Computed values

| Compound | Symmetry | System | Functional | Result | expt. |
|---|---|---|---|---|---|
| rock-salt NaBr | - | -1.5% biaxial strain parallel to (110), zero out-of-plane strain | DFT-PBEsol | calculated band gap 4.11 eV | unstrained NaBr (Fm-3m): band gap = 7.1 eV |
| monoclinic GdYBr6 | C2, no. 5 | two-dimensional structure, 2 monolayers | PBE+D3(BJ) | cleavage energy 0.18 J/m² | - |
| monoclinic Cu2O2(SO4) | C2/c, no. 15 | - | DFT-r2SCAN | largest atomic moment 0.69 μB; magnetisation 0.20 T; size of the spin polarisation at Fermi level 94 %; lead of parallel spins over the best other order 8.2 meV per magnetic atom | - |
| monoclinic Mg3Zn2CdS3Se3 | Cm, no. 8 | - | DFT-PBEsol | electron effective mass 0.16 electron masses | - |
| trigonal ordered In0.5Ga0.5N | P3m1, no. 156 | -3% biaxial strain parallel to (0001), zero out-of-plane strain | PET-MAD-S 1.6+D3(BJ) (machine-learned potential) | energy relative to the unstrained cell 30.31 meV/atom; mean in-plane stress, positive in tension -13.01 GPa | - |
| orthorhombic KAsTeO6 | Imma, no. 74 | without spin polarization | r2SCAN+rVV10 | density 4.86 g/cm³; cohesive energy 4.06 eV/atom | - |
| tetragonal K2ZrWN4 | I-4, no. 82 | - | G0W0 with the Bethe-Salpeter equation (from r2SCAN) | calculated optical gap by G0W0 and the Bethe-Salpeter equation 3.30 eV; energy of the lowest direct exciton by G0W0 and the Bethe-Salpeter equation 3.34 eV; calculated binding energy of the exciton that the optical gap counts 0.39 eV | - |
| defect chalcopyrite HgAl2Se4 | - | - | DFT-PBEsol | calculated band gap 1.46 eV | - |
| rhombohedral LiCoTaSe4 | R3m, no. 160 | - | DFT-PBEsol | volume 18.0 Å³ per atom | - |
| rutile RuO2 | - | - | DFT-r2SCAN | lowest optical phonon at the zone centre (negative if imaginary) 182.6 cm⁻¹ | - |
| cubic Zn2Pb | Fm-3m, no. 225 | - | DFT-PBEsol | formation energy 0.33 eV per atom | - |
| monoclinic NiCr2O7 | P21, no. 4 | element: Li | the filling of voids (a learned potential's choice of filling) | Li atoms taken up per formula unit 1 | - |
| tetragonal Cs2In3 | I4/mmm, no. 139 | - | r2SCAN+rVV10 | density 5.15 g/cm³; energy above competing phases -30 meV/atom; cohesive energy 2.21 eV/atom | - |
| orthorhombic Cs2PdAs2 | Cmcm, no. 63 | - | HSEsol | calculated least direct gap 1.85 eV; density 5.25 g/cm³; energy above competing phases -104 meV/atom | - |
| tetragonal YGeB | I41md, no. 109 | - | DFT-r2SCAN | density 6.04 g/cm³; energy above competing phases 249 meV/atom; cohesive energy 5.26 eV/atom; states at Fermi level 0.14 per eV per atom | - |
| LiHfS2 | P-3m1 | - | r2SCAN+rVV10 | density 6.06 g/cm³; energy above competing phases 26 meV/atom; cohesive energy 5.34 eV/atom; states at Fermi level 0.29 per eV per atom | - |